DFT results

| Crystal | Symmetry | System | measured | Functional | Remark | Result |
|---|---|---|---|---|---|---|
| rhombohedral chromium(III) chloride | - | - | optical gap = 1.76 eV (single crystal, low-temperature absorbance) | r2SCAN+U+rVV10 | - | calculated bandgap 2.63 eV |
| TiNb7 | I4/mmm | - | - | DFT (r2SCAN) | - | formation energy per atom 0.02 eV per atom |
| KSbP2Se6 | P21, no. 4 | - | - | r2SCAN+rVV10 | - | shortest P–Se bond length 2.13 angstrom; shortest Sb–Se bond length 2.67 angstrom; shortest K–Se bond length 3.34 angstrom |
| ThPtAs | P3m1, no. 156 | - | - | DFT (r2SCAN) | - | small-sphere absorption in water over the 400–700 nm range 11 μm²/μm³; small-sphere absorption in water over the 700–1350 nm range 4.1 μm²/μm³ |
| BaIrZn2 | Cmcm | - | - | DFT (r2SCAN) | - | interband imaginary permittivity ε″ at 0.5 eV 38; interband imaginary permittivity ε″ at 0.75 eV 27; interband imaginary permittivity ε″ at 1 eV 24; interband imaginary permittivity ε″ at 1.25 eV 17; interband imaginary permittivity ε″ at 1.5 eV 20; interband imaginary permittivity ε″ at 2 eV 17 |
| AgIn3Bi2 | Cmcm | - | - | r2SCAN+rVV10 | - | ε′(633 nm) -23; imaginary part of the dielectric function at 633 nm 36 |
| C20H14O2S2 | C2/c, no. 15 | - | - | r2SCAN + SOC | - | spin splitting of the valence band 0.00 meV; k-linear spin-splitting coefficient of the valence band 0.00 eV Å; CB spin splitting 0.00 meV; coefficient α of the linear-in-k spin splitting in the conduction band 0.00 eV Å |
| Zr2PdSi2 | Immm, no. 71 | (100) surface, 5.7 Å thick film | - | HISS | doubtful: it includes the strain energy of another functional's geometry | E_surf 2.33 J/m² |
| VPt4Si5 | P3m1 | +2.4% biaxial strain in the (0001) plane | - | hybrid DFT (HSE06) | - | density of states within about 0.2 eV of the Fermi energy 0.248 states/eV per atom; strain energy 18.31 meV per atom; average in-plane stress (tensile positive) 7.420 GPa |
| bcc sodium(100)/hexagonal beryllium oxide (10-10) contact | - | - | - | r2SCAN+rVV10 with HSE06 band edges | this method failed a lab check: a barrier's change between two metals on one substrate | electron injection barrier 3.57 eV; hole injection barrier 6.02 eV |
| Pd2Zn | Pnma, no. 62 | neutral Pd vacancy, Wyckoff 4c, x = 0.04, y = 0.25, z = 0.22, palladium-rich | - | DFT (r2SCAN) | - | defect formation enthalpy ΔHf 1.28 eV |
| Ag7Ga3 | C2/m, no. 12 | - | - | DFT (r2SCAN) | - | width of the hyperbolic frequency range 0.00 eV; mean ε2 over 800–2500 nm (interband only, no Drude term) 45 |
| La4Ti2W7O27 | P321, no. 150 | wavelength: 633, thickness: 10 | - | DFT (r2SCAN) | - | ΔR between polarizations at 633 nm 4 points; mean absorption cross section per unit volume of a small sphere in water at wavelengths from 400 to 700 nm 21.0 μm² per μm³; mean absorption cross section per unit volume of a small sphere in water at wavelengths from 700 to 1350 nm 37.0 μm² per μm³; mean imaginary relative permittivity ε″ due to interband transitions in the 800–2500 nm range 5.9 |
| AgZn2Ga8 | C2/m, no. 12 | - | - | DFT (r2SCAN) | - | shortest Zn–Ga bond length 2.59 angstrom; nearest-neighbour Ga–Ga distance 2.61 angstrom; shortest Ag–Ga bond length 2.64 angstrom |
| LaInSb2Te6 | Imm2, no. 44 | - | - | SG4 | doubtful | density of states within about 0.2 eV of the Fermi energy 0.371 states/eV per atom |
| CsAuSnS3 | C2/m, no. 12 | - | - | r2SCAN+rVV10 shifted to the HSE06 gap | - | calculated absorption edge offset above Eg 0.16 eV; absorption threshold for vertical transitions at α = 10 μm⁻¹ 3.29 eV; absorption coefficient at 589 nm from direct transitions 0.00 per μm; photovoltaic efficiency limit of a 0.5 μm film from direct optical transitions 8.4 % |
| Gd2S3-type scandium oxide | - | - | - | DFT (r2SCAN) | - | shortest Sc–O bond length 2.05 angstrom |
| Cu3VSe4 | P-43m | - | - | HSE06 with spin-orbit coupling where it matters, at 300 K | - | m*_DOS,h (HSE06) 1.14 m_e |
| RbFeCl3 | Pm-3m, no. 221 | -0.75% [001] uniaxial strain | - | DFT (PBEsol) | - | net magnetic moment μ 0.00 μ_B/atom |
| KAgC2 | P42/mmc, no. 131 | - | - | HSE12s | - | strong-absorption onset (α = 10 μm⁻¹) 4.159 eV; spectral reflectance at 589 nm 9.495 %; n at 589 nm 1.891; extinction coefficient at 589 nm 0.000; n at 193 nm 1.339; extinction coefficient at 193 nm 0.745 |
| beta-lithium gallate | - | holes | - | HSE06 + SOC | - | maximum S²σ/τ at 300 K 12 ×10¹⁰ W/(m K² s); maximum S²σ/τ at 600 K 30 ×10¹⁰ W/(m K² s); maximum S²σ/τ at 900 K 40 ×10¹⁰ W/(m K² s) |
| BaAg2S2 | P-3m1, no. 164 | F-on-S substitution | - | r2SCAN with HSE06 band edges | further charges may be stable | transition level ε(+/-) measured from the VBM 1.87 eV; transition level ε(+/-) measured down from the CBM 0.10 eV |
| copper(111)/yttrium oxide (110) (bixbyite type) stack | - | - | - | r2SCAN+rVV10 | - | interface distance d_int 2.12 angstrom |
| hexagonal tungsten mononitride (0001)/cubic barium telluride (100) contact | - | - | - | r2SCAN+rVV10 with HSE06 band edges | this method failed a lab check: a barrier's change between two metals on one substrate | electron injection barrier 0.0770 eV; hole injection barrier 1.97 eV |
| PbCu2TeO6 | P1 | - | - | DFT (r2SCAN) | - | E above hull 85 meV per atom; cohesive energy 3.93 eV per atom; crystal density 6.97 g/cm^3; formation energy with SOC -0.901 eV per atom |
| Zr3Ti2Ga3 | P63/mcm | (10-11) surface, ending in half a plane of Zr over TiGa, ZrGa, TiGa and 2 Zr | - | DFT (r2SCAN) | - | E_vac − EF 3.59 eV |
| Cs2NaRuC6N6 | Fm-3m, no. 225 | - | - | SevenNet-0 (machine-learned potential) | - | lowest zone-center optical phonon frequency (negative if imaginary) -62.54 cm^-1 |
| Fe2AgAl3 | P4/mmm, no. 123 | - | - | HSE03 | - | density of states within about 0.2 eV of the Fermi energy 0.310 states/eV per atom; DOS spin polarization near EF -45.66 %; maximum site-projected spin moment 0.598 μB |
| AgGaSiS4 | I-4, no. 82 | Ni-on-Ga substitution | - | r2SCAN with HSE06 band edges | further charges may be stable | no-phonon line energy for electron trapping by the defect in charge state 0 2.27 eV; relaxation energy for electron capture in charge state 0 0.29 eV; mean phonon energy ħω for electron capture at q = 0 42 meV; lower bound on the Huang–Rhys factor S for electron capture in charge state 0 6.9; classical ΔEb for nonradiative electron capture at charge 0 3.37 eV; photoluminescence peak energy for radiative recombination of a conduction-band electron with the defect in charge state 0 1.98 eV |
| BaHgSe2 | Pmc21, no. 26 | Mn-on-Hg substitution, 2b position, fractional coordinates 0.5, 0.14, 0.51, optimal growth conditions for forming the defect | - | r2SCAN+rVV10 with HSE06 band edges | - | defect formation energy ΔHD,q (q = -1, EF = EV) 1.94 eV |
| BaPtZnIn | R3m, no. 160 | (11-20) surface, 9.0 Å thick film | - | DFT (r2SCAN) | doubtful | density of states within about 0.2 eV of the Fermi energy 0.581 states/eV per atom |
| KHPO3F | P21, no. 4 | - | - | r2SCAN shifted to the HSE06 gap | - | absorption threshold for vertical transitions at α = 1 μm⁻¹ 8.04 eV; calculated absorption edge offset above Eg 0.86 eV; absorption threshold for vertical transitions at α = 10 μm⁻¹ 9.31 eV; absorption coefficient at 589 nm from direct transitions 0.00 per μm; photovoltaic efficiency limit of a 0.5 μm film from direct optical transitions 0.0 % |